Crystal  Space group  Case  Method  Remark  Result  experiment
tetragonal PtPd2Mg  P4/mmm  -  DFT-r2SCAN  -  bulk modulus B 162 GPa  -
crystalline NbTa/a-ZrO2 interface  -  -  r²SCAN with HSE06 band edges  a learned potential made the glass; doubtful  Schottky barrier Φp 4.08 eV  -
tetragonal germanium (Ge)  P42/mnm  -  DFT-PBEsol  -  bulk modulus B 58 GPa  Ge (4-coordinated, Fd-3m): bulk modulus = 75 GPa
R-3m Ge4As2Te7(0001) on P21/m V2O5(001)  -  -  r²SCAN+rVV10  -  ideal work of separation (W_sep) 0.41 J m-2; shortest distance across the interface 2.90 Å; interface dipole (ID) -2.66 eV  -
orthorhombic LaLuO3(100) covered by cubic LaMg(110)  -  -  r²SCAN+rVV10  this method failed a lab check: work of separation  ideal work of separation (W_sep) 1.57 J m-2  -
tetragonal MoTiGd2O8  I-4  -  DFT-r2SCAN  -  hole eff. mass (ab plane) 4.2 mₑ; effective hole mass along the crystallographic c axis 7.9 mₑ  -
orthorhombic CdRbCsH4  Cmcm  -  DFT-r2SCAN  -  1s orbital population per H atom (occupied states) 1.6; hydrogen 1s band centre (filled states only, valence band top at zero) -1.07 eV  -
orthorhombic cobalt sulfoantimonide (CoSbS)  Pca21  antimony-121 Mössbauer spectra  DFT-r2SCAN  -  isomer shift at Sb nuclei (InSb standard) -0.63 mm/s; quadrupole coupling eQV_zz at the Sb site -16.17 mm/s; Sb-site Vzz 36.9 ×10²¹ V/m²; antimony electric field gradient (EFG) asymmetry parameter 0.06  -
rhombohedral Ga2Ag2Mg2Ba  R-3m  -  DFT-PBEsol  -  lowest ω_opt(Γ) (< 0 if imaginary) 47.54 cm-1  -
rhombohedral Yb6TeO12  R-3  -  DFT-r2SCAN  -  energy above hull (E_hull) 0.0 meV/atom; cohesive energy Ec 5.63 eV/atom; mass density 9.17 g/cm³; formation energy per atom including spin-orbit coupling -3.107 eV/atom  -
monoclinic MgPb2Ba3O8  Pm  (110) face  DFT-r2SCAN  -  surface formation energy 0.59 J m-2  -
tetragonal Ba3Ge4S  I4/mcm  -  DFT-r2SCAN  -  elastic shear modulus 25 GPa; Young modulus 61 GPa  -
tetragonal Al4InAu3La2  P-4m2  -  DFT-r2SCAN  -  11 component of the elastic stiffness tensor in Voigt notation 165 GPa; 12 component of the elastic stiffness tensor in Voigt notation 43.5 GPa; 13 component of the elastic stiffness tensor in Voigt notation 75.3 GPa; 33 component of the elastic stiffness tensor in Voigt notation 143 GPa; 44 component of the elastic stiffness tensor in Voigt notation 55.0 GPa; 66 component of the elastic stiffness tensor in Voigt notation 39.3 GPa  -
tetragonal GaBe2CuS4  I-42m  hole transport  r²SCAN with spin–orbit coupling  -  largest ratio of power factor to scattering time at 300 K with a thermopower of at least 100 μV/K in magnitude 19 ×10¹⁰ W/(m K² s)  -
hexagonal SnNaN  P63mc  -  r²SCAN+rVV10  -  atomic volume 17.2 Å³/atom  volume = 17.44 Å³/atom (220 K, diffraction)
wurtzite gallium mononitride  -  silicon at the nitrogen position (Si(N)), at the defect's most favorable μ limit  r²SCAN with HSE06 band edges  -  formation energy E_f of the defect with charge +3 for a Fermi level at the top of the valence band 3.60 eV; formation energy E_f of the defect with charge +2 for a Fermi level at the top of the valence band 4.17 eV; formation energy E_f of the defect with charge +1 for a Fermi level at the top of the valence band 4.89 eV; formation energy E_f of the defect with charge 0 for a Fermi level at the top of the valence band 6.15 eV; formation energy E_f of the defect with charge -1 for a Fermi level at the top of the valence band 7.97 eV  -
PbMnBr4  P2/m  sheet, 3 layers  r²SCAN+rVV10  -  cleavage energy Ecl 0.20 J m-2  -
IrPtAg2Al4  P4mm  -  DFT-HSE06  -  ΔEf -0.56 eV/atom  -
monoclinic barium pentatitanate (BaTi5O11)  P21/c  -  BLYP  -  ε(0) 69.2  static permittivity = 41 (ceramic, at 10 GHz, hot pressed)
HoCrO4  I4122  -  r²SCAN+U  -  effective mass of electrons 4.10 mₑ  -
rhombohedral AlGaO3  R32  oxygen monovacancy (V(O)), 9e position (0.71, 0, 0.5), grown under conditions most conducive to this defect  r²SCAN with HSE06 band edges  -  formation energy E_f of the defect with charge +2 for a Fermi level at the top of the valence band -4.16 eV; formation energy E_f of the defect with charge +1 for a Fermi level at the top of the valence band -0.96 eV; formation energy E_f of the defect with charge 0 for a Fermi level at the top of the valence band 2.04 eV; formation energy E_f of the defect with charge -1 for a Fermi level at the top of the valence band 8.07 eV; formation energy E_f of the defect with charge -2 for a Fermi level at the top of the valence band 14.22 eV  -
tetragonal AlRu2YSi  I4mm  -  MACE-MPA-0 (machine-learned potential)  -  lowest ω_opt(Γ) (< 0 if imaginary) 106.9 cm-1  -
Sr3Au4Bi2  C2/m  -  r²SCAN+rVV10  -  Im ε_inter at ħω = 0.5 eV 29; Im ε_inter at ħω = 0.75 eV 18; Im ε_inter at ħω = 1 eV 14; Im ε_inter at ħω = 1.25 eV 9.9; Im ε_inter at ħω = 1.5 eV 8.8; Im ε_inter at ħω = 2 eV 20  -
V2In  Cmcm  -  DFT-HSE06  -  density of states within about 0.2 eV of the Fermi energy 0.704 states/eV per atom  -
tetragonal Zn2GeSiAs4  I-42m  hole transport  r²SCAN with spin–orbit coupling  The undoped crystal's own electrons and holes change the coefficient by 10 μV/K or more up to 10¹⁹ per cm³ at 300 K, up to 10²⁰ at 600 K and up to 10²⁰ at 900 K, and the second set's often at heavier doping and lower temperature too. Those values, of which some even have their sign reversed, hang on the overlap, and on giving electrons and holes the same relaxation time. r2SCAN can close a real gap. HSE06 gives these bands a gap of 0.35 eV  peak relaxation-time-normalized power factor at 300 K 8.3 ×10¹⁰ W/(m K² s); peak relaxation-time-normalized power factor at 600 K 34 ×10¹⁰ W/(m K² s); peak relaxation-time-normalized power factor at 900 K 70 ×10¹⁰ W/(m K² s)  -
monoclinic FeAgF5  C2/c  -  r²SCANh  -  ΔEf -2.15 eV/atom  -
tetragonal iron hemiboride (Fe2B)  I4/mcm  -  DFT-PBEsol  -  atomic volume 8.6 Å³/atom  volume = 9.24 Å³/atom (diffraction)
tetragonal HgCd2MgTe4  I-42m  gallium at the mercury position (Ga(Hg)), site fraction 1/4  DFT-PBEsol  -  computed energy of the lowest unoccupied state relative to the highest occupied state 0.000 eV  -
monoclinic Sr3OTe2  C2/c  -  r²SCAN+rVV10  -  2p orbital population per O atom (occupied states) 5.4; oxygen 2p band centre (filled states only, valence band top at zero) -1.77 eV; 5s orbital population per Te atom (occupied states) 1.9; tellurium 5s band centre (filled states only, valence band top at zero) -9.56 eV; 5p orbital population per Te atom (occupied states) 5.4; tellurium 5p band centre (filled states only, valence band top at zero) -1.13 eV  -
tetragonal PbPdMg5  P4/mmm  -  DFT-r2SCAN  -  ⟨V_Bader⟩(Mg) 8.3 Å3; ⟨V_Bader⟩(Pd) 55.5 Å3; ⟨V_Bader⟩(Pb) 54.3 Å3  -
monoclinic barium indium oxide (Ba2In2O5)  C2/m  -  PET-OMAD-S (machine-learned potential)  -  lowest ω_opt(Γ) (< 0 if imaginary) 81.81 cm-1; directionally averaged lattice thermal conductivity κL at 300 K 2.286 W/mK; isotropic average of the lattice thermal conductivity tensor at 300 K in the absence of isotopic disorder 2.288 W/mK  -
Ni5Cu4  I4/mmm  (001) surface, 7.0 Å film  DFT-r2SCAN  doubtful  net magnetic moment μ 0.34 μB/atom  -